Computed values

compound & space group & system & measured & functional & remark & result \\
\hline
monoclinic sodium manganese(III) oxide & P2₁/c, monoclinic & - & NaMnO2 (C2/m): ordered moment = 2.92 μB (for Mn) & r2SCAN+U & - & largest atomic moment 3.33 μB; magnetisation 0.00 T; lead of parallel spins over the best other order -22 meV per magnetic atom \\
GaSnBr3 & R3c & - & - & r2SCAN+rVV10 & - & theoretical least direct gap with spin-orbit coupling 2.94 eV \\
tetragonal CuMnSe₂ & P-4m2, tetragonal & - & - & r2SCAN with spin–orbit coupling & - & orbital moments (spins along c, Cu) 0.015 μB; orbital moments (spins along a, Cu) 0.016 μB \\
β-diindium trisulfide & - & p-type conduction & - & HSE06 with spin–orbit coupling & - & Seebeck coefficient at 600 K (doping 1e+18 per cm³) 674 μV/K; Seebeck coefficient at 600 K (doping 1e+19 per cm³) 476 μV/K; Seebeck coefficient at 600 K (doping 1e+20 per cm³) 277 μV/K; Seebeck coefficient at 600 K (doping 1e+21 per cm³) 85 μV/K \\
tetragonal Zr₃Ti₂Zn & P4/mmm, tetragonal & - & - & LDA & doubtful: it includes the strain energy of another functional's geometry & formation energy 0.0 eV/atom \\
Ba2P2Se6 & P21/c & Se vacancy, site 4e at 0.33 0.52 0.26 & - & r2SCAN+rVV10 with HSE06 band edges & - & transition level above valence band (+2/+1) 0.06 eV; transition level below conduction band (+2/+1) 3.07 eV; transition level above valence band (+1/0) 0.40 eV; transition level below conduction band (+1/0) 2.73 eV \\
orthorhombic Sc₂ZrN₂ & Immm, orthorhombic & - & - & r2SCAN & - & states at the Fermi level per eV per atom of its element (Sc 3d) 0.63; states at the Fermi level per eV per atom of its element (Zr 4d) 0.99; states at the Fermi level per eV per atom of its element (N 2p) 0.060 \\
monoclinic Mg₄NCl₅ & C2/m, monoclinic & - & - & r2SCAN+rVV10 & - & volume 18 Å³/atom \\
monoclinic Bi₃InMo₂O₁₂ & C2/c, monoclinic & - & - & r2SCAN & - & mean phonon frequency (Bi) 102 cm-1; mean phonon frequency (In) 165 cm-1; mean phonon frequency (Mo) 281 cm-1; mean phonon frequency (O) 407 cm-1 \\
SrSi6N8 & Imm2 & at 600 K & - & r2SCAN & - & cubic forces at classical thermal displacements percent of harmonic 16; four phonon percent of heat carrying phonons scattering 15; tunnelling percent of conductivity 9 \\
monoclinic K₂BaZn₂O₄ & C2/m, monoclinic & - & - & r2SCAN & - & electron density of states mass 0.44 m_e; effective density of conduction states at 300 K 7.3e+18 per cm³; distance to the next conduction band 2.37 eV; hole mass 3.7 m_e; hole density of states mass 6.8 m_e; effective density of valence states at 300 K 4.5e+20 per cm³ \\
KLuPo2 & P63/mmc & - & - & r2SCAN+rVV10 shifted to the HSE06 gap & - & theoretical onset above band gap 0.55 eV; onset of direct absorption at 10 per μm 2.61 eV; direct absorption at 589 nm 0.00 per μm; efficiency of an ideal solar cell 0.5 μm thick by direct absorption 12.2 % \\
trigonal ScRh₃Ga₂ & P-3m1, trigonal & - & - & r2SCAN & - & unscreened plasma energy of free electrons 3.85 eV; least unscreened plasma energy over polarisations 3.51 eV; lowest plasmon 15.42 eV; sunlight absorbed by an opaque piece 49 %; daylight through a 10 nm film 27 %; width of hyperbolic range 0.00 eV \\
CrCo5 & C2/m & (100) surface, 7.3 Å film & - & MACE-MPA-0 (machine-learned potential) & - & surface energy 2.6 J/m2 \\
orthorhombic KTaP₂O₆(P₂O₇) & P2₁2₁2₁, orthorhombic & Kᵢ defect & - & HSE06 & further charges may be stable & transition level above valence band (+1/0) 4.78 eV; transition level below conduction band (+1/0) 0.65 eV \\
rhombohedral MgRh₂BiO₆ & R3, rhombohedral & - & - & optB86b-vdW & - & density of states within about 0.4 eV of the Fermi level 0.303 states/eV per atom \\